Calculated properties

formula; symmetry; case; theory; remark; result; measured
Li6HfZr2N6; P-31m; -; DFT (r2SCAN); -; "size of the Hf NMR quadrupolar coupling CQ 419 MHz; max. NQR freq. (Hf) 89.8 MHz; zz component of the Zr electric-field-gradient tensor in its principal axis system 2.61 ×10²¹ V/m²; ηQ(Zr) 0.00; size of the Zr NMR quadrupolar coupling CQ 11.1 MHz; max. NQR freq. (Zr) 3.34 MHz"; -
KTlMgF4; I4mm; -; r²SCAN with spin–orbit coupling; -; "VB spin splitting 2 meV; conduction band spin-splitting energy 1 meV; linear spin-splitting coefficient of the conduction band 0.10 eV Å"; -
Ni1.5Co1.5B; Pnma; configurationally random alloy; DFT (r2SCAN); -; formation enthalpy -0.15 eV/atom; -
Sr3SnS; Pm-3m; -; DFT (r2SCAN); -; mean atomic volume 35.9 Å^3/atom; -
TlMgAuSe2; P2/c; -; r²SCAN+rVV10; -; formation enthalpy -0.69 eV/atom; -
B2 thorium monoselenide; -; -; DFT (r2SCAN); -; mean atomic volume 24.6 Å^3/atom; ThSe (Fm-3m): volume = 25.19 Å³/atom (diffraction)
Ag2MgGeS4; I-4; -; DFT (r2SCAN); -; "nearest-neighbour Ge–S distance 2.23 Å; nearest-neighbour Mg–S distance 2.44 Å; nearest-neighbour Ag–S distance 2.54 Å"; -
AlNb(PO4)2(SO4); Cc; -; DFT (r2SCAN); -; "averaged Al self-IFC 290 N/m; averaged Nb self-IFC 611 N/m; averaged P self-IFC 1034 N/m; averaged S self-IFC 1286 N/m; averaged O self-IFC 389 N/m"; -
Pt3Al; Pm-3m; +1.6% biaxial strain in the (110) plane; DFT (r2SCAN); -; softest optical mode frequency at q = 0 (negative if unstable) 83.78 1/cm; -
Pu4MoO10; R-3m; -; DFT (r2SCAN); -; "energy above the ground-state hull 68 meV/atom; cohesive energy Ec 6.35 eV/atom; volumetric mass density 10.92 g/cm³"; -
Y6AuTe3S2; C2/m; -; r²SCAN+rVV10; -; "real dielectric function ε1(633 nm) 0.13; optical dielectric constant (imaginary part, 633 nm) 7.8"; -
MgSeO3·2H2O; P21/c; negative charge carriers (e⁻); HSE06 with spin–orbit coupling; -; "S (600 K, doping 1e+18 cm⁻³) -693 μV/K; S (600 K, doping 1e+19 cm⁻³) -495 μV/K; S (600 K, doping 1e+20 cm⁻³) -299 μV/K; S (600 K, doping 1e+21 cm⁻³) -121 μV/K"; -
La2Rh4Si4ON; P4/mmm; -; DFT (r2SCAN); -; formation enthalpy -1.43 eV/atom; -
AgAlSTe; I212121; -; DFT (PBEsol); without LO-TO splitting; highest phonon wavenumber at q = 0 (without LO–TO splitting) 403 1/cm; -
a-Ge0.21As0.19Sb0.22Se0.38; -; -; r²SCAN+rVV10; "a learned potential made the glass; this method failed its lab check; its conductivities tend to be low"; "100 K thermal conductivity by the Allen-Feldman (AF) method 0.146 W/(m K); 150 K thermal conductivity by the Allen-Feldman (AF) method 0.154 W/(m K); 200 K thermal conductivity by the Allen-Feldman (AF) method 0.158 W/(m K); 250 K thermal conductivity by the Allen-Feldman (AF) method 0.159 W/(m K); 400 K thermal conductivity by the Allen-Feldman (AF) method 0.161 W/(m K); 500 K thermal conductivity by the Allen-Feldman (AF) method 0.162 W/(m K)"; -
LaRhPdSn; P-6m2; -; DFT (r2SCAN); -; "CIELAB lightness L* 74; a* value 3; b* 3; C* 5"; -
palladium(II,IV) fluoride; P321; -; DFT (r2SCAN); -; net magnetization 0.08 μ_B/atom; PdF3 (phase not stated): saturation moment per atom = 0.225 μB (4.2 K)
Y4HfZr3O14; R-3m; -1.5% isotropic strain within the (0001) plane; PET-OMat-S (machine-learned potential); -; mean atomic volume 13.1 Å^3/atom; -
greenockite (cadmium(II) sulfide); -; (11-20) slab, CdS-terminated, with CdS beneath; r²SCAN+rVV10; -; half the trace of the surface stress tensor (tensile positive) 0.2 N/m; -
Sr2LaGaO5; Fmmm; N on O's site, site 16m at 0 0.15 0.15; r²SCAN with HSE06 band edges; -; ZPL of the conduction-band-to-defect transition (initial charge state 0) 3.58 eV; -
W2Co3Cu2Ni; C2; -; DFT (r2SCAN); -; "volumetric mass density 12.71 g/cm³; mean distance to the closest neighbouring atom 2.354 Å; lattice parameter along the a axis 6.127 Å; unit cell dimension b 6.812 Å; c lattice constant 4.597 Å; lattice parameter β (conventional cell) 96.14 °"; -
NaScTe2; R-3m; -; DFT (r2SCAN); -; "volumetric mass density 4.63 g/cm³; signed distance to the hull of all other phases (positive above) -90 meV/atom; cohesive energy Ec 3.83 eV/atom"; -
Ag2ZnSnS4; I-42m; +0.5% biaxial strain in the (001) plane; BEEF-vdW; without LO-TO splitting; highest phonon wavenumber at q = 0 (without LO–TO splitting) 311 1/cm; -
Ti3SnCN; P-3m1; -; DFT (r2SCAN); -; density of states at the Fermi level with spin-orbit coupling 0.46 per eV per atom; -